Computed values

crystal, symmetry, case, experiment, theory, result
α-GeTe, -, "substitutional bismuth on the germanium site (BiGe), 1 in 27", "undoped GeTe (distorted rock salt, R3m): band gap 0.6 eV", GGA-PBEsol, calculated widest band gap in the vicinity of the Fermi level 0.402 eV; calculated E_LUMO − E_HOMO 0.000 eV
ScAl5N6, P31m, -, -, PET-OMAD-S+D3(BJ) (machine-learned potential), enthalpy of formation -1.58 eV atom⁻¹